At the r2SCAN with HSE06 band edges level, a lithium atom occupying a beryllium lattice site in BeZnGe₂N₄ (I4̄) (remark: further charges may be stable) shows an E(0/-1) - E_VBM of 0.64 eV and an E_CBM - E(0/-1) of 3.18 eV.
According to PBEsol with spin–orbit coupling, α-WB (I41/amd) has a plasma frequency of 5.6 eV, a square root of the mean-square Fermi velocity of 0.64 ×10⁶ m/s, a N(EF) for both spins of 0.30 per eV per atom, a λ of 0.46, an electron-phonon coupling parameter for transport of 0.51 and a phonon energy at which the cumulative transport electron-phonon coupling reaches half its total of 19 meV.
At the r2SCAN with HSE06 band edges level, Dy vacancy in DyPS4 (I41/acd) (site 8a at 0 0.25 0.38) (remark: further charges may be stable; 4f levels left out) shows an E(+1/-1) - E_VBM of 1.18 eV, an E_CBM - E(+1/-1) of 2.03 eV, an E(-1/-2) - E_VBM of 1.47 eV, an E_CBM - E(-1/-2) of 1.74 eV, an E(-2/-3) - E_VBM of 1.53 eV and an E_CBM - E(-2/-3) of 1.68 eV.
According to r²SCAN, LiBS₃ (Pnma) has a b-axis hole effective mass of 1.2 m_0, a c-axis hole mass mh,c of 1.6 m_0 and a mh* (∥ a) of 3.6 m_0.
According to r²SCAN, ordered CoAs₀.₅P₀.₅ (Pmn2₁) has a volume scaling exponent of the magnetic moment of 1.97 and a K of 178 GPa.
At the GGA-PBEsol level, B₃N₂As (P3m1) shows a N(E) within ~0.4 eV of EF of 0.106 states/eV per atom.
At the r²SCAN level, Rh₃VMg₂ (Cmmm) shows an imaginary part of the interband dielectric function at 0.5 eV of 65, an imaginary part of the interband dielectric function at 0.75 eV of 52, an imaginary part of the interband dielectric function at 1 eV of 38, an imaginary part of the interband dielectric function at 1.25 eV of 28, an imaginary part of the interband dielectric function at 1.5 eV of 29 and an imaginary part of the interband dielectric function at 2 eV of 30.
At the HSE level, CuSnBi (F-43m) shows a lowest zone-center optical phonon frequency (negative if imaginary) of 61.32 1/cm.
At the r²SCAN level, PrP₃O₉ (C222₁) shows a P–O nearest-neighbor distance of 1.48 Å and a Pr–O nearest-neighbor distance of 2.41 Å.
At the r2SCAN with HSE06 band edges level, an aluminum atom occupying a carbon lattice site in 8H-SiC (Wyckoff position 2b at (1/3, 2/3, 0.22)) (remark: further charges may be stable) shows an E(+2/+1) - E_VBM of 1.06 eV, an E_CBM - E(+2/+1) of 1.59 eV, an E(+1/0) - E_VBM of 1.20 eV and an E_CBM - E(+1/0) of 1.46 eV.
According to B3LYP, AlCuF₄ (P4̄3m) (P = 4 GPa) has a theoretical smallest valence-to-conduction band gap at the same k-point of 2.694 eV.
At the r²SCAN level, the (112̄0) face of AlTiHf (P6₃/mmc) shows an E_vac − EF of 4.41 eV.
At the r2SCAN shifted to the HSE06 gap level, WNbCsO₆ (Imma) shows a refractive index for 589 nm light polarised parallel to the a-axis of 2.26, an index of refraction for b-polarized light (589 nm) of 2.31 and a nc(589 nm) of 2.29.
According to r2SCAN+rVV10, LaAlZrOx glass (La:Al:Zr = 53:41:6) (remark: a learned potential made the glass; this method failed its lab check; its conductivities tend to be low) has an Allen–Feldman κ at 100 K of 0.397 W/mK, an Allen–Feldman κ at 150 K of 0.542 W/mK, an Allen–Feldman κ at 200 K of 0.644 W/mK, an Allen–Feldman κ at 250 K of 0.714 W/mK, an Allen–Feldman κ at 400 K of 0.823 W/mK and an Allen–Feldman κ at 500 K of 0.856 W/mK.
At the r²SCAN level, HfPt5Si (P4/mmm) shows a bulk elastic modulus of 241 GPa.
According to r²SCAN, Ga₃PdSr₃ (C2/m) has a ħω_p of 2.51 eV, an rms Fermi velocity ⟨v_F²⟩^(1/2) of 2.87 ×10⁵ m/s, a figure of merit ρ0λ of 24.8 ×10⁻¹⁶ Ω m², a minimum plasma frequency of 1.47 eV, a plasma frequency along the direction where it is highest of 3.45 eV and a resistivity–mean free path product along the best axis of 14.3 ×10⁻¹⁶ Ω m².
According to r²SCAN, Ba2CaPuO6 (C2/m) has an electron band mass of 27.00 m_0.
At the HSE level, TiRhMnSe₄ (Cm) shows a theoretical energy gap for one spin direction of 0.82 eV.
At the r²SCAN level, La2Ti2O5S2 (I4/mmm) shows a band gap pressure coefficient of 7.4 meV/GPa, a theoretical band-gap deformation potential dE_g/d ln V of -0.90 eV, a theoretical rate of change of the minimum vertical gap with the natural logarithm of volume of -0.90 eV and a K of 122 GPa.
At the HSE level, Rb2NaRhF6 (Fm-3m) shows a theoretical energy band gap of 4.49 eV.
At the PBEsol-1/2 level, spinel Cr₂ZnO₄ (at the r2SCAN+U geometry) shows a theoretical energy band gap of 1.96 eV.
According to r2SCAN with spin–orbit coupling, MgP₄ (P2₁/c) (remark: The undoped crystal's own electrons and holes change the coefficient by 10 μV/K or more up to 10¹⁹ per cm³ at 900 K, and the second set's often at heavier doping and lower temperature too. Those values hang on the gap, and on giving electrons and holes the same relaxation time. r2SCAN usually makes a gap too narrow. HSE06 gives these bands a gap of 1.20 eV) has an intrinsic σ/τ at 600 K of 0.0033 ×10¹⁸ per Ω m s and an intrinsic σ/τ at 900 K of 0.081 ×10¹⁸ per Ω m s.
Measurements on NiZr (Cmcm) find a formation enthalpy of -97.1 kJ/mol (powder, calorimetry). According to r2SCAN0, B33 NiZr (Cmcm) has an E_form of -0.36 eV per atom.
At the r²SCAN level, InIr₅Sc₄ (P4/mmm) shows a reflection dip wavelength λ_dip of 410 nm and a reflectance at the local minimum of the reflection spectrum of 31 %.
According to r²SCAN, Sc3PtC (Imma) has a Bader volume averaged over Sc sites of 11.0 Å³, a Bader volume averaged over Pt sites of 36.4 Å³ and a Bader volume averaged over C sites of 17.5 Å³.
According to r²SCAN, InPd₂Ba₂ (C2/c) has a Pd–In nearest-neighbor distance of 2.82 Å and a Ba–Pd nearest-neighbor distance of 3.33 Å.
According to r²SCAN, RuV₁₂Si₃ (Pmmm) has a bulk elastic modulus of 215 GPa.
At the r2SCAN+rVV10 level, Fm-3m Ir(111) on Fm-3m CaO(100) shows a shortest interatomic distance across the interface of 2.32 Å and a dipole potential step across the interface of 2.93 eV.
According to r²SCAN, NaCl-type SnAs has a small-sphere absorption in water over the 400–700 nm range of 6.7 μm²/μm³ and a small-sphere absorption in water over the 700–1350 nm range of 4.2 μm²/μm³.
At the r²SCAN level, Bi₂ZnTi₄ (I4/mcm) shows a mean Ti spin moment together with the spin it induces in its surroundings of 1.23 μB.
At the r2SCAN+rVV10 level, a neutral chromium-on-antimony antisite in CrSb₃S₈ (R3̄m) (24-site supercell) shows a N(E) within ~0.4 eV of EF of 0.236 states/eV per atom, a degree of spin polarisation around EF of -10.81 %, a net spin magnetization integrated over the cell of 7.379 μB and a largest on-site spin moment of 2.970 μB.
At the r2SCAN+rVV10 level, HfRa₂S₄ (I4/mmm) shows an average partial charge on radium by Bader partitioning of 1.55 e, an average partial charge on hafnium by Bader partitioning of 2.25 e and an average partial charge on sulfur by Bader partitioning of -1.34 e.